Computed values

Formula  Space group  Case  Method  Remark  Result  measured
6H-Ba₃Cr₂MoO₉  -  -  r2SCAN+U  without LO-TO splitting  top zone-centre optical mode 756 cm⁻¹  -
weberite-type Ag₂ZnAlF₇  -  -  r²SCAN  -  ΔE_hull 1 meV atom⁻¹; cohesive energy (E_coh) 4.10 eV per atom; density 5.28 g/cm^3  -
L10 iron palladium  -  (100) surface, Fe-terminated, with Pd beneath and, on the other side, Pd-terminated, with Fe beneath  r²SCAN  -  mean E_surf 1.94 J m⁻²; mean tensile surface stress averaged over in-plane directions 0.4 N/m  -
Mg₄InSn₅  P4/mmm, no. 123  -  r²SCAN  -  width of the hyperbolic frequency range 0.00 eV; average interband dielectric loss factor ε″ over the 800–2500 nm band 51  -
P-62m Pd2Si(11-21) on R-3m LiCoO2(0001)  -  -  r2SCAN+rVV10  this method failed a lab check: work of separation  interfacial work of separation 0.86 J m⁻²  -
Ti2In2N  R-3m  -  r²SCAN  -  intraband plasma frequency Ωp 3.8 eV; ⟨v_F²⟩^(1/2) 0.40 ×10⁶ m/s; Allen–Dynes logarithmically averaged phonon energy 23 meV; Allen–Dynes root-mean-square phonon frequency ω2 30 meV; EPC constant λ × second moment of the phonon energy ⟨ω²⟩ 510 meV²; λ-weighted median phonon energy 27 meV  -
β-diniobium nitride  P3̄1m, no. 162  (112̄1) surface, a different cut  r²SCAN  -  surface energy γ 2.38 J m⁻²  -
KTbP4O12  P21  -  r²SCAN  -  ΔEf -2.67 eV per atom  -
FeAl₃ (iron trialuminide)  P4₂/mnm, no. 136  (101) surface, terminated by a half-occupied layer of Al, with Al and Al beneath, from the bulk band edges  HSE  -  CBM depth below vacuum 3.65 eV  -
Ti₂NiIr  Fm3̄m, no. 225  -  r²SCAN  -  real permittivity ε′ at 633 nm 7.2; ε2 at 633 nm 11  -
LiTeO₃F  C2/m, no. 12  -  r²SCAN  -  calculated min. direct gap 3.103 eV  -
V₃Nb₃Pt₂  Pmm2, no. 25  -  GGA-PBEsol  -  minimum optical phonon frequency ω_min at the Γ point (imaginary modes negative) 67.66 cm⁻¹  -
MgCd₄Se₅  I4̄m2, no. 119  -  DFT-LDA  -  harmonic mean of the directional hole effective masses 0.196 m_e  -
CdZn₂Te₃  Cc, no. 9  -  r2SCAN+rVV10  -  cadmium 4d occupation number per atom 10; VBM-referenced center of mass of the occupied Cd 4d partial DOS -8.41 eV; zinc 3d occupation number per atom 10; VBM-referenced center of mass of the occupied Zn 3d partial DOS -6.85 eV; tellurium 5s occupation number per atom 1.9; VBM-referenced center of mass of the occupied Te 5s partial DOS -11.06 eV  -
MnSb2O6  C2/m  -  r2SCAN+U  -  largest sphere-integrated spin magnetic moment 4.04 μB  MnSb2O6 (trigonal chiral P321): ordered moment = 4.6 μB (for Mn, 2.6 K, neutron powder diffraction)
SrCa₃Si₄  Pmm2, no. 25  -  r²SCAN  -  unscreened intraband plasma energy 2.47 eV; smallest eigenvalue of the unscreened plasma frequency tensor 1.61 eV; position of the lowest plasmon resonance 12.72 eV; absorptance averaged over the solar spectrum in the opaque limit 63 %; visible transmittance T_vis at a film thickness of 10 nm 33 %; width of the hyperbolic frequency range 0.00 eV  -